When DyPtSn (P-62m, hexagonal) is calculated with r²SCAN, the volume-specific absorption cross-section σ_abs/V of a small sphere in H₂O (400–700 nm) is 12 μm²/μm³ and the volume-specific absorption cross-section σ_abs/V of a small sphere in H₂O (700–1350 nm) is 3.0 μm²/μm³. We ran r²SCAN on TiMnPd14 (P4/mmm) and found that its electric field gradient V_zz at Ti is -1.11 ×10²¹ V/m², its asymmetry parameter η of the Ti EFG tensor is 0.00, its size of the Ti NMR quadrupolar coupling C_Q is 6.63 MHz, its highest zero-field quadrupole resonance frequency of the Ti nuclei is 1.42 MHz, its electric field gradient V_zz at Mn is -0.05 ×10²¹ V/m² and its asymmetry parameter η of the Mn EFG tensor is 0.00. When rhombohedral Tl2O (0001) grown on cubic TbNiSb (110) is calculated with r²SCAN+rVV10 with HSE06 band edges (remark: 4f levels left out), the valence band offset E_v(Tl2O) − E_v(TbNiSb) is -1.09 eV and the conduction band offset E_c(Tl2O) − E_c(TbNiSb) is -0.573 eV. When Hf2NiGa3 (R-3m, rhombohedral) is calculated with phonons alone in PBEsol, at 300 K, the electron mean free path at 300 K is 4.9 nm. When BaTeF6 (Fdd2, orthorhombic) is calculated with r²SCAN, the single-crystal elastic constant C11 is 68.0 GPa, the single-crystal elastic constant C12 is 16.6 GPa, the single-crystal elastic constant C13 is 26.1 GPa, the single-crystal elastic constant C22 is 79.4 GPa, the single-crystal elastic constant C23 is 19.7 GPa and the single-crystal elastic constant C33 is 44.7 GPa. When Ba2CuSi2O7 (P-421m) is calculated with r²SCAN, the vib. free energy (50 K) is 73 meV per atom, the vib. free energy (100 K) is 71 meV per atom, the vib. free energy (200 K) is 60 meV per atom, the vib. free energy (298 K) is 41 meV per atom, the vib. free energy (600 K) is -50 meV per atom and the vib. free energy (1000 K) is -225 meV per atom. We ran r²SCAN + spin-orbit coupling on electrons as charge carriers in BiSiF7 (P2_1, monoclinic) (remark: The electrons are so heavy that they may hop rather than move in bands, which the calculation assumes) and found that its thermoelectric power at 300 K and a carrier density of 1e+18 cm⁻³ is -720 μV K⁻¹, its thermoelectric power at 300 K and a carrier density of 1e+19 cm⁻³ is -522 μV K⁻¹, its thermoelectric power at 300 K and a carrier density of 1e+20 cm⁻³ is -325 μV K⁻¹ and its thermoelectric power at 300 K and a carrier density of 1e+21 cm⁻³ is -138 μV K⁻¹. When free holes in C8H4N4O2Pb (C222_1, orthorhombic) is calculated with r²SCAN + spin-orbit coupling, the thermoelectric power at 300 K and a carrier density of 1e+18 cm⁻³ is 714 μV K⁻¹, the thermoelectric power at 300 K and a carrier density of 1e+19 cm⁻³ is 516 μV K⁻¹, the thermoelectric power at 300 K and a carrier density of 1e+20 cm⁻³ is 318 μV K⁻¹ and the thermoelectric power at 300 K and a carrier density of 1e+21 cm⁻³ is 122 μV K⁻¹. We ran r²SCAN+rVV10 shifted to the HSE06 gap on C13H12Cl3N3Zn (P-1, triclinic) and found that its calculated absorption onset energy minus bandgap is 0.01 eV, its photon energy at which the direct absorption coefficient reaches 10 μm⁻¹ is 2.61 eV, its direct optical absorption coefficient α at λ = 589 nm is 0.00 per μm and its theoretical maximum power conversion efficiency of a 0.5 μm thick solar cell from direct absorption is 12.9 %. When a (010)-oriented Mg2HgTe3 surface (Cc, monoclinic) is calculated with r²SCAN, the surface energy σ is 0.26 J m-2. When a (311)-oriented Nb13Ge3 surface (Fm-3, cubic) is calculated with r²SCAN, the surface energy σ is 2.31 J m-2. We ran r²SCAN on La3MgZn (Cmcm, orthorhombic) and found that its Bader volume averaged over La sites is 32.1 Å3, its Bader volume averaged over Mg sites is 26.0 Å3 and its Bader volume averaged over Zn sites is 31.3 Å3. We ran r²SCAN on Mn2Fe3Al4 (P-3m1) and found that its magnetization M is 1.43 μB per atom. When the P 2p3/2 core level of VP2O7 (P2_1, monoclinic) is calculated with r²SCAN+U, the E_B measured from E_VBM is 133.71 eV. We ran r²SCAN with HSE06 band edges on arsenic at the antimony position (As_Sb) in half-Heusler ScNiSb (in the growth limit that most favours this defect) and found that its formation energy with the Fermi level at midgap is 0.22 eV. When K2SrPbBr6 (P2_1/c, monoclinic) is calculated with r²SCAN+rVV10, the formation energy relative to the convex hull is 29 meV per atom, the cohesive energy is 3.40 eV atom⁻¹, the ρ_calc is 4.02 g/cm^3 and the E_form (SOC) is -1.793 eV atom⁻¹. We ran r²SCAN with HSE06 band edges on copper at the zinc position (Cu_Zn) in zinc carbodiimide (I-42d, tetragonal) (atomic chemical potentials pinned by the products of host decomposition) and found that its formation energy with the Fermi level at midgap is 2.35 eV. We ran r²SCAN+U+rVV10 on CrVO2Br2 (Pmm2, orthorhombic) and found that its Bader volume averaged over Cr sites is 8.7 Å3, its Bader volume averaged over V sites is 8.8 Å3, its Bader volume averaged over O sites is 12.1 Å3 and its Bader volume averaged over Br sites is 32.4 Å3. We ran r²SCAN on a neutral oxygen vacancy (V_O) in gadolinium indate (P6_3cm, hexagonal) and found that its total magnetic moment change ΔM upon vacancy formation is 0.00 μB. We ran r²SCAN on Zr6MoPd (I4/mmm, tetragonal) and found that its modulus of elasticity in shear is 42.1 GPa, its elastic modulus (E) is 112 GPa, its Poisson's ratio is 0.33, its ρ_calc is 7.49 g/cm^3, its bulk modulus is 111 GPa and its Ranganathan–Ostoja-Starzewski anisotropy index is 0.17. When Rb3NaAg2As2 (Pm) is calculated with r²SCAN, the r2SCAN E_g w/o SOC is 1.22 eV. We ran r²SCAN on VAuGa (P2_1/m, monoclinic) and found that its Fermi-level DOS including spin-orbit effects is 0.39 per eV per atom. When SC16 gallium monoarsenide (+2.25% (111) biaxial strain) is calculated with GFN1-xTB (tight binding) (remark: without LO-TO splitting), the highest Γ-point phonon frequency is 230 cm^-1. In experiments on unstrained GaAs (F-43m), the highest zone-centre phonon is 267.5 cm⁻¹ (zone-centre TO phonon). We ran r²SCAN on ScZr3Al8 (P3m1) and found that its electric field gradient V_zz at Sc is -0.91 ×10²¹ V/m², its asymmetry parameter η of the Sc EFG tensor is 0.00, its size of the Sc NMR quadrupolar coupling C_Q is 4.84 MHz and its highest zero-field quadrupole resonance frequency of the Sc nuclei is 1.04 MHz. When a random solid solution of CuB(S0.25Se0.75)2 (I-42d, tetragonal) is calculated with r²SCAN, the E_form is -0.24 eV atom⁻¹. We ran r²SCAN on hexagonal diamond elemental tin (P6_3/mmc, hexagonal) and found that its electric field gradient V_zz at Sn is 0.92 ×10²¹ V/m² and its asymmetry parameter η of the Sn EFG tensor is 0.00. When FrCuO (Cmcm) is calculated with r²SCAN, the directionally averaged hole effective mass (harmonic mean) is 0.789 m_0. When orthorhombic mercury monoxide (+2.25% shear deformation between [100] and [001]) is calculated with r²SCAN+D3(BJ), the lowest optical phonon frequency at Γ (imaginary shown as negative) is 36.26 cm^-1. We ran r²SCAN on YAgAl3 (I-4m2, tetragonal) and found that its 4d-projected local density of states at the Fermi level per eV per yttrium atom is 0.47, its 4d-projected local density of states at the Fermi level per eV per silver atom is 0.042 and its 3p-projected local density of states at the Fermi level per eV per aluminum atom is 0.16. We ran r²SCAN+rVV10 on Sr2GaBiP (P2_1/m, monoclinic) and found that its CIELAB lightness is 63, its CIELAB red-green coordinate a* is 2, its b* coordinate in CIELAB colour space is -2 and its metric chroma C*_ab is 3. We ran r²SCAN on a (10-1)-oriented Lu6Ge4O17 surface (P2/c, monoclinic) (terminated by O (out of LuO3), with O, Ge, Lu, 2 O, LuO2 (out of LuO3) and LuO beneath, from the bulk band edges) and found that its E_vac − E_CBM is 3.07 eV. When Tl2AgCuI4 (I-42m, tetragonal) is calculated with r²SCAN+rVV10, the formation energy relative to the convex hull is 21 meV per atom, the cohesive energy is 2.70 eV atom⁻¹, the ρ_calc is 7.09 g/cm^3 and the E_form (SOC) is -0.419 eV atom⁻¹.